Calculated properties

In experiments on YAuGe (P63mc), the volume is 20.52 Å³/atom (diffraction). BEEF-vdW gives YAuGe [P6_3mc] a cell volume per atom of 21.6 Å3/atom.
DFT-PBEsol gives K2AuCuSe2 [C2/m] a cell volume per atom of 30.8 Å3/atom.
DFT-r2SCAN predicts that Sr2Zn(BO3)2 [C2/m] has a cell volume per atom of 11.4 Å3/atom.
When Sn2OF2 (C2/m) is measured, the volume is 18.87 Å³/atom (diffraction). r²SCAN+rVV10 predicts that Sn2OF2 [C2/m] has a cell volume per atom of 18.0 Å3/atom.
PET-OMAD-S (machine-learned potential) gives InAl3N4 [Amm2] a cell volume per atom of 11.7 Å3/atom.
DFT-r2SCAN predicts that La2MgIr5B2 [P4/mbm] has a cell volume per atom of 15.8 Å3/atom.
DFT-r2SCAN predicts that PdCuAg [Cmcm] has a cell volume per atom of 14.6 Å3/atom.
DFT-r2SCAN gives Ca2Al [C2/m] a cell volume per atom of 34.6 Å3/atom.
DFT-PBEsol gives Al3P2As [P3m1] a cell volume per atom of 21.2 Å3/atom.
GFN1-xTB (tight binding) gives Ga2Al2P3Sb [C2] (1.5 GPa) a cell volume per atom of 22.4 Å3/atom.
DFT-r2SCAN predicts that RbSc5Te8 [C2/m] has a cell volume per atom of 32.1 Å3/atom.
SCAN predicts that antiperovskite Sr3SnO [Pm-3m] has a cell volume per atom of 27.1 Å3/atom.
In the lab, TiO2 (Pbca) shows a volume of 10.72 Å³/atom (diffraction). rigid-ion Morse (force field) gives brookite TiO2 [Pbca] a cell volume per atom of 10.8 Å3/atom.
HSEsol predicts that Mn16SiGe [C2/m] has a cell volume per atom of 10.3 Å3/atom.
DFT-r2SCAN predicts that TiWN2 [P4/mmm] has a cell volume per atom of 9.8 Å3/atom.
EAM (force field) gives Pt2NiAl3 [P-4m2] (16 GPa) a cell volume per atom of 14.7 Å3/atom.